Computed values

Measurements on CsPbF3 (Pm-3m) find a refractive index of 1.599 (powder, at 589 nm, grain immersion). According to HSE06, of the electrons alone, at long wavelengths, rhombohedral CsPbF₃ has a birefringence of 0.003 and an optical refractive index of 1.618.